DFT results

crystal; theory; Mn²⁺ emission energy [eV]
double perovskite Sr₂CaTeO₆; a hybrid's calculation of manganese's light (HSE06 ΔSCF on r²SCAN+U's structure, scaled to measurement); 2.266